Computed values

Formula, Symmetry, System, Functional, Remark, Result, observed
monoclinic Li5IrO4, "C2/m, no. 12", -, r2SCAN, -, energy offset ΔE to the next same-spin valence band 0.52 eV, -
orthorhombic Y2MnGe4O12, "Cmme, no. 67", -, r2SCAN+U, -, abs(CQ) for Ge 48.4 MHz; maximum germanium nuclear quadrupole resonance (NQR) frequency 7.85 MHz, -
monoclinic Au8Cd3, "C2/m, no. 12", -, PBEsol, -, density of electronic states g(E) within roughly 0.4 eV on either side of the Fermi level 0.283 states/eV per atom, -
hexagonal V2AlC(0001) deposited on cubic GaAs(111)B, -, -, r2SCAN+rVV10, -, shortest nearest-neighbour distance across the interface 2.47 Å; interface dipole -0.44 eV, -
Sc4Zr3O12, P-1, -, Boltzmann equation in r2SCAN, -, "Wigner coherence term as a fraction of the total lattice thermal conductivity at 300 K (r2SCAN, Boltzmann transport) 19.56 %; ratio of κL in the most conductive direction to that in the least conductive at 300 K (Boltzmann transport, r²SCAN) 1.30; lattice thermal conductivity along the least conductive direction at 300 K (BTE, r2SCAN) 3.59 W/m-K; mean ratio of phonon line width to phonon frequency at 300 K (DFT-BTE, r2SCAN) 3.45 %; lattice thermal conductivity (κxx + κyy + κzz)/3 at 300 K (r2SCAN, BTE) 4.02 W/m-K; isotropically averaged lattice contribution to the thermal conductivity for a crystallite size of 20 nm at 300 K (DFT, r2SCAN) 2.27 W/m-K", -
Y6ZnSi2, Immm, -, r2SCAN, -, absorptive part of the interband relative permittivity at 0.5 eV 46; absorptive part of the interband relative permittivity at 0.75 eV 44; absorptive part of the interband relative permittivity at 1 eV 29; absorptive part of the interband relative permittivity at 1.25 eV 25; absorptive part of the interband relative permittivity at 1.5 eV 20; absorptive part of the interband relative permittivity at 2 eV 16, -
rhombohedral BaCa2(AsO4)2, "R-3, no. 148", -, DD-r2SCANH with spin-orbit coupling, -, calculated band-gap energy 7.73 eV, -
chalcopyrite CuGaSe2, I-42d, "W substituting for Cu, 1 in 10", optB88-vdW, -, calculated maximum gap around the Fermi energy 0.212 eV; calculated HOMO-LUMO energy gap ΔEHL 0.000 eV, undoped CuGaSe2 (I-42d): band gap = 1.68 eV (bulk)
tetragonal WCo3Si5, "I-4m2, no. 119", -, GFN1-xTB (tight binding), -, V/N 14.4 Å3/atom, -
tetragonal Zr4Ag3(100) slab, "I4/mmm, no. 139", 8.4 Å slab, PBEsol, -, calculated band-gap energy 0.00 eV, -
orthorhombic La2CuAlS5, "Cmc2_1, no. 36", T/K = 300, r2SCAN, -, lattice thermal conductivity (κl) along [100] 2.8 W/m-K; lattice contribution to the b-axis thermal conductivity 1.1 W/m-K; lattice thermal conductivity along [001] 1.4 W/m-K, -
hexagonal AgCuGa2O4, "P-6m2, no. 187", -, r2SCAN, -, mean on-site force constant Φii of Ag 143 N/m; mean on-site force constant Φii of Cu 168 N/m; mean on-site force constant Φii of Ga 276 N/m; mean on-site force constant Φii of O 237 N/m, -
LuCoGe2, Cmcm, -, r2SCAN, -, D_calc 9.32 g cm⁻³, -
double perovskite Sr2YReO6, -, -, r2SCAN, -, absolute local spin moment on Re including SOC 0.84 Bohr magnetons, -
tetragonal ordered Sc0.6In0.4N, "I4/mmm, no. 139", -, PET-OMAD-S (machine-learned potential), -, formation enthalpy -1.14 eV/atom, -
rhombohedral Sr2SCl2, "R-3m, no. 166", using the Sr2SBr2 cell parameters, vdW-DF-cx, -, lowest Γ-point phonon frequency excluding acoustic modes (imaginary reported as negative) 66.24 cm⁻¹, -
cubic PbS(111) deposited on orthorhombic MgB4(100), -, -, r2SCAN+rVV10, -, interfacial work of separation 0.78 J m-2; shortest nearest-neighbour distance across the interface 2.50 Å, -
ZnTi4N3, P63/mmc, -, r2SCAN, -, "bare Drude plasma energy 3.12 eV; minimum principal-axis bare plasma energy ħω_p,min 2.62 eV; lowest plasmon energy ħω_pl 13.71 eV; negative of the ratio of the real to the imaginary part of the permittivity at 633 nm 0.20; solar absorptance of an opaque sample 39 %; visible light transmittance of a 10 nm film 26 %", -
rhombohedral NaBiS2, "R-3m, no. 166", using the NaBiSe2 cell parameters, SCAN, -, calculated minimum direct band gap 1.732 eV, "NaBiS2 (alloy, Fm-3m): band gap = 1.4 eV (nanostructure, optical absorption)"
monoclinic ordered Mg0.5Cd0.5Te(010) slab, "Cm, no. 8", "MgCdTe2 termination above MgCdTe2, from the bulk band edges", r2SCAN+rVV10, -, surface ionization potential 5.83 eV, -
trigonal Hg4Mg8Te7SSe4, "P3m1, no. 156", -, PBEsol, -, me* 0.05 m0, -
monoclinic InGaZnO4, "P2/m, no. 10", "H_i–N_O complex, ordered alloy", HSE06, shallow levels aren't counted, lowest stable charge state 0 e, -
monoclinic Ca3MoO5, "P2_1/c, no. 14", -, r2SCAN, -, V/N 13.5 Å3/atom, -
tetragonal SrMg3TiN4, "I4_1/a, no. 88", "O_N, crystallographic site 16f, atomic coordinates (0.08, 0.08, 0.94)", r2SCAN with HSE06 band edges, further charges may be stable, "ZPL (h⁺ capture at q = 0) 2.89 eV; dFC (hole capture, initial charge state 0) 0.85 eV; average vibrational quantum for hole capture by a center of charge 0 62 meV; lower bound on the Huang–Rhys factor S for hole capture in charge state 0 13.9; classical NMP hole-capture barrier (initial charge state 0) 1.22 eV; vertical emission energy for radiative hole capture by the 0 state 2.04 eV", -
triclinic Sn4Si2Ge5N, "P1, no. 1", middle pair, r2SCAN, -, density of electronic states g(E) within roughly 0.4 eV on either side of the Fermi level 0.199 states/eV per atom, -
rhombohedral CdS, "R3m, no. 160", T/K = 300, r2SCAN+rVV10, -, frequency ω at which the normalized cumulative κL reaches 50% 38 cm⁻¹; frequency ω at which the normalized cumulative κL reaches 90% 75 cm⁻¹, -
trigonal Zr(HPO3)2, "P-3, no. 147", hole carriers, HSE06 + spin-orbit coupling, -, thermopower at 900 K for a doping level of 1e+18 cm⁻³ 773 μV K⁻¹; thermopower at 900 K for a doping level of 1e+19 cm⁻³ 575 μV K⁻¹; thermopower at 900 K for a doping level of 1e+20 cm⁻³ 377 μV K⁻¹; thermopower at 900 K for a doping level of 1e+21 cm⁻³ 182 μV K⁻¹, -
rhombohedral CsClF6, "R-3, no. 148", "Li_i⁰, 24-atom cell, μi = μi(pure element)", r2SCAN, -, defect formation enthalpy ΔHf -4.11 eV, -
triclinic C4H9NaO7, "P-1, no. 2", -, r2SCAN+rVV10, -, isochoric specific heat capacity (298 K) 1.28 J/g·K, -
Tl2CrNpO8, Cmmm, -, r2SCAN, -, electron effective mass me* along the c direction 13 m0; effective electron mass in the b direction 46 m0; conduction-band effective mass along a 48 m0, -
monoclinic BaGd7Sc8O15F(010) slab, "Cm, no. 8", -, r2SCAN, -, surface formation energy 1.09 J m-2, -
hexagonal Ta2Cr3Si, "P6_3/mmc, no. 194", -, r2SCAN, -, Fermi-level DOS projected onto Ta 5d orbitals (per eV per Ta atom) 0.29; Fermi-level DOS projected onto Cr 3d orbitals (per eV per Cr atom) 0.33; Fermi-level DOS projected onto Si 3p orbitals (per eV per Si atom) 0.092, -